SrCaMgIn (F4̄3m, cubic) by DFT-r2SCAN => cell volume per atom 32 Å³/atom
Mg4S2SeTe (R3m) by DFT-HSE06 => theoretical Eg (direct) 2.242 eV, orientationally averaged effective hole mass (harmonic average) 0.470 m₀
ZrPtGe(100) with a HfH₂(101) overlayer by r²SCAN+rVV10 => W_sep 2.52 J/m2, shortest film–substrate distance 2.03 angstrom, interfacial contact potential 0.18 eV
HfSiO₄ (I4₁/amd, tetragonal), uniaxially strained by +1.5% along [001], zero transverse strain by DFT-HSE06 => theoretical band-gap energy 7.2 eV [experiment: unstrained HfSiO4 (amorphous): band gap 6.0 eV]
Pu₂Te₄O₁₁Cl₂ (P1̄, triclinic) by r²SCAN shifted to the HSE06 gap => refractive index at 589 nm for light polarized at 19° to b 1.97, 589 nm refractive index along an indicatrix axis inclined at 27° to a 2.09, refractive index at 589 nm at 57° to the c axis 2.16
ZnInGaO4 (Imma) by DFT-HSE06 => magnetic moment per atom 0.0 μB/atom
TaFe₂B₂ (I4/mmm, tetragonal) by DFT-r2SCAN => Ta 5d partial density of states at the Fermi level per eV per Ta atom 0.53, Fe 3d partial density of states at the Fermi level per eV per Fe atom 0.66, B 2p partial density of states at the Fermi level per eV per B atom 0.13
Rh₂WO₆ (P4₂/mnm, tetragonal) by r²SCAN + spin-orbit coupling (remark: The undoped crystal's own electrons and holes change the coefficient by 10 μV/K or more up to 10²⁰ per cm³ at 300 K, up to 10²¹ at 600 K and up to 10²¹ at 900 K, and the second set's often at heavier doping and lower temperature too. Those values, of which some even have their sign reversed, hang on the gap, and on giving electrons and holes the same relaxation time. r2SCAN usually makes a gap too narrow. HSE06 gives these bands a gap of 1.21 eV) => S (undoped, 300 K) -24 μV/K, S (undoped, 600 K) -39 μV/K, S (undoped, 900 K) -70 μV/K
Rb₃HgPd₂F₉ (P3̄m1, trigonal) by DFT-r2SCAN => ΔE_hull 13 meV/atom, cohesive energy 3.40 eV/atom, density 5.53 g/cm3, SOC-corrected formation energy -2.138 eV/atom
Ca₃Ni₄Ge₂ (C2/m, monoclinic) by DFT-r2SCAN => plasma frequency 3.73 eV, rms band velocity at the Fermi level 4.37 ×10⁵ m/s, λ × ρ0 18.1 ×10⁻¹⁶ Ω m², lowest Drude plasma frequency 1.32 eV, maximum Drude plasma frequency 5.71 eV, product of bulk resistivity and mean free path (ρ0λ) along the optimal axis 8.99 ×10⁻¹⁶ Ω m²
AlInP₂(100) [zincblende (110)] with a BaNb₄O₆(001) overlayer by r²SCAN+rVV10 (remark: this method failed a lab check: work of separation) => W_sep 0.78 J/m2
MnCrP₂ (P6₃/mmc, hexagonal) by PBEsol+SOC => density of states within about 0.2 eV of the Fermi energy 0.645 states/eV per atom, maximum local spin moment 1.284 μB, max. abs. orbital moment on a single atom 0.012 μB
In₃AlSb₄ (Pmm2, orthorhombic) by GW (G0W0 from HSE06) => theoretical Eg (direct) 0.907 eV
Zr2CSb (R-3m) by DFT-PBEsol => density of states within about 0.2 eV of the Fermi energy 0.573 states/eV per atom, average vF 5.177 10⁵ m/s, VRH shear modulus G 45.90 GPa, E_Hill 124.0 GPa, stiffness matrix element C11 193.0 GPa, stiffness matrix element C12 110.1 GPa
ZnO2 (Pa-3) by DD-r²SCANH => theoretical max. energy gap near EF 5.609 eV, theoretical E_LUMO − E_HOMO 5.609 eV [experiment: ZnO2 (Pa-3): band gap 4.5 eV (nanostructure, optical measurement)]
Sr₄UN₄ (C2/m, monoclinic) by r²SCAN+rVV10 => exfoliation energy 71.6 meV/Å², exfoliation energy per unit area without the van der Waals term 60.9 meV/Å²